Computed values

At the r²SCAN + SOC level, Ba5CaTe6 (barium calcium telluride) (C2/m, No. 12) shows a r2SCAN band gap with spin-orbit coupling of 1.67 eV. According to DFT (r2SCAN), NaSn2F5 (sodium tin fluoride) (P42/nbc, No. 133) has a shortest Sn–F bond length of 2.06 Å and a shortest Na–F bond length of 2.22 Å. At the DFT (r2SCAN) level, HfNbZn4 (F-43m) shows a D(EF) with spin-orbit interaction of 0.51 per eV per atom and a cohesive energy including spin-orbit coupling of 3.29 eV atom⁻¹. According to DFT (r2SCAN), C1 Si3 Y5 (P63/mcm, No. 193) has a n(Y 4d) per atom summed over filled states of 2.0, a n(Si 3p) per atom summed over filled states of 3.2, a silicon 3p band centre (filled states only, Fermi level at zero) of -1.76 eV, a n(C 2p) per atom summed over filled states of 3.3 and a carbon 2p band centre (filled states only, Fermi level at zero) of -1.61 eV. At the HSE06 + SOC level, hole carriers in As1 Au1 Si1 (C2, No. 5) shows a peak relaxation-time-normalized power factor at 300 K with S at least 100 μV K⁻¹ in absolute value of 22 ×10¹⁰ W/(m K² s). According to r²SCAN+U and HSE06, Ca3Mo2O7 (calcium molybdenum oxide) (Cc, No. 9) has a static k value of 16.9. At the DFT (PBEsol) level, the (110) surface of AgCl (P42/mnm) (12.5 Å film) shows a ⟨dNN⟩ of 2.493 Å, a height difference between the highest and lowest nuclei in the film of 9.997 Å and a shortest interatomic distance d_min of 2.424 Å. According to r²SCAN+rVV10, P4/nmm HfSiS(001) on P4/nmm Ta2Se(001) has an ideal work of separation of 0.576 J m⁻², a shortest interatomic distance across the interface of 3.50 Å and a CPD of 0.927 eV. According to DFT (r2SCAN), ScCoP (scandium cobalt phosphide) (Pnma, No. 62) has a site-projected magnetic moment of Sc of -0.06 μB, a site-projected magnetic moment of Co of 0.99 μB and a site-projected magnetic moment of P of 0.05 μB. According to r²SCAN+rVV10, KAu (Fm-3m) has a density ρ of 5.55 g/cm³, an energy relative to the most stable decomposition products of 131 meV atom⁻¹ and a cohesive energy Ec of 2.51 eV atom⁻¹. According to r²SCAN+rVV10, Ta2WTe6 (tantalum tungsten telluride) (C2/m, No. 12) (remark: metallic, and in good metals electrons carry most of the heat) has a Pugh's ratio B/G of 1.61, a longitudinal sound velocity of 2.81 km/s, a shear-wave speed cs of 1.64 km/s, an average acoustic velocity of 1.82 km/s, a Debye temperature θD of 181 K and a lower limit of lattice thermal conductivity of 0.38 W/m·K. According to r²SCAN shifted to the HSE06 gap, Am1 B2 Li4 O6 (P42/mnm, No. 136) has an ε∞ of 10.4, a birefringence Δn at long wavelengths of 3.085, a birefringence at 589 nm of 1.320, an energy at which direct absorption first reaches 1 per micrometre of 0.53 eV and a computed offset of the absorption onset above the band gap of 0.00 eV. According to MACE-MPA-0 (machine-learned potential), CrNi4 intermetallic (I4/m, No. 87) has an E_f of 0.00 eV atom⁻¹. According to DFT (r2SCAN), Fe5AlSi4 (iron aluminum silicide) (P4/mmm, No. 123) has a resistivity × MFP, worst axis of 29.7 ×10⁻¹⁶ Ω m². At the r²SCAN + SOC level, BiCuSF2 (Cmcm) shows an intrinsic σ/τ at 900 K of 0.00047 ×10¹⁸ per Ω m s. At the r²SCAN+rVV10 level, hcp Lu (0001) grown on hexagonal MoS2 (0001), fit 2 (remark: this method failed a lab check: work of separation) shows an ideal work of separation of 1.91 J m⁻². At the DFT (r2SCAN) level, C2 O1 S3 Sc6 (C2/m, No. 12) shows an average imaginary part of the interband relative permittivity (800–2500 nm) of 1.9. According to r²SCAN+U, Mn1 O8 P2 Ti1 (P21/m, No. 11) has a stiffness matrix element C44 of 41.1 GPa, a stiffness matrix element C55 of 37.1 GPa, a stiffness matrix element C66 of 26.2 GPa, a stiffness matrix element C15 of -2.7 GPa, a stiffness matrix element C25 of 6.3 GPa and a stiffness matrix element C35 of -19.9 GPa. At the DFT (r2SCAN) level, O7 Pm2 Si2 (P21/c, No. 14) (remark: 4f levels left out) shows a computed energy band gap of 5.87 eV. According to DFT (r2SCAN), Ba2TaO5 (barium tantalum oxide) (P1, No. 1) has an average volume per atom of 16.6 Å3/atom. According to DFT (LDA), MgAu8Al2 intermetallic (C2/m, No. 12) (remark: doubtful: it includes the strain energy of another functional's geometry) has an E_f of -0.37 eV atom⁻¹. According to r²SCAN+rVV10 with HSE06 band edges, half-Heusler ZrCoBi (110) on monoclinic ZrS3 (001) has an Ev(film) - Ev(substrate) of 1.00 eV and an Ec(film) - Ec(substrate) of 0.33 eV. According to DFT (r2SCAN), a dilute solid solution of gold in D019 Mn3Sn (remark: it replaces Sn; with a chemical potential of -0.16 eV for the replaced atom) has a ΔH_sol (elemental solute reference) of -0.56 eV. At the DFT (r2SCAN) level, monoclinic double perovskite Sr2SmNbO6 shows a mean net atomic charge of Sr from Bader analysis of 1.62 e, a mean net atomic charge of Sm from Bader analysis of 2.16 e, a mean net atomic charge of Nb from Bader analysis of 2.87 e and a mean net atomic charge of O from Bader analysis of -1.38 e. According to r²SCAN+rVV10, amorphous silicon aluminum zirconium oxynitride (Al/(Si+Al+Zr) = 0.37, Zr/(Si+Al+Zr) = 0.07, N/(N+O) = 0.06) (remark: a learned potential made the glass; this method failed its lab check; its conductivities tend to be low) has an Allen-Feldman thermal conductivity at 100 K of 0.435 W/m·K, an Allen-Feldman thermal conductivity at 150 K of 0.635 W/m·K, an Allen-Feldman thermal conductivity at 200 K of 0.781 W/m·K, an Allen-Feldman thermal conductivity at 250 K of 0.889 W/m·K, an Allen-Feldman thermal conductivity at 400 K of 1.08 W/m·K and an Allen-Feldman thermal conductivity at 500 K of 1.15 W/m·K. At the r²SCAN with HSE06 band edges level, Fe on Pt's site in Na2PtSe2 (Cmc21) shows a charge-state transition level (0/+) referenced to the VBM of 0.49 eV and a donor ionization energy (0/+) of 1.34 eV. At the r²SCAN+U+rVV10 level, CuMn5Cl12 (copper manganese chloride) (C2/m, No. 12) shows an energy above the convex hull of 14 meV atom⁻¹ and a density ρ of 3.14 g/cm³. At the DFT (r2SCAN) level, YMg11Al intermetallic (C2/m, No. 12) shows an electron count per formula unit in the interstitial region of 4.82. At the HSE06 + SOC level, Ge5 S1 Se4 (C2/m, No. 12) shows an intrinsic electron or hole concentration at 300 K of 1.2e+17 cm^-3, an intrinsic electron or hole concentration at 600 K of 1.8e+18 cm^-3 and an intrinsic electron or hole concentration at 900 K of 7.1e+18 cm^-3. At the DFT (r2SCAN) level, Y4Al2O (yttrium aluminum oxide) (I4/mmm, No. 139) shows an elastic shear modulus of 41 GPa and an E-modulus of 104 GPa. As measured, BaNi2Si2 (Cmcm) has a volume of 19.70 Å³/atom (diffraction). According to DFT (r2SCAN), BaNi2Si2 (barium nickel silicide) (Cmcm, No. 63) has an average volume per atom of 19.7 Å3/atom. According to DFT (r2SCAN), O12 Rb2 Sn1 Te3 (R-3m, No. 166) has an average volume per atom of 14.8 Å3/atom.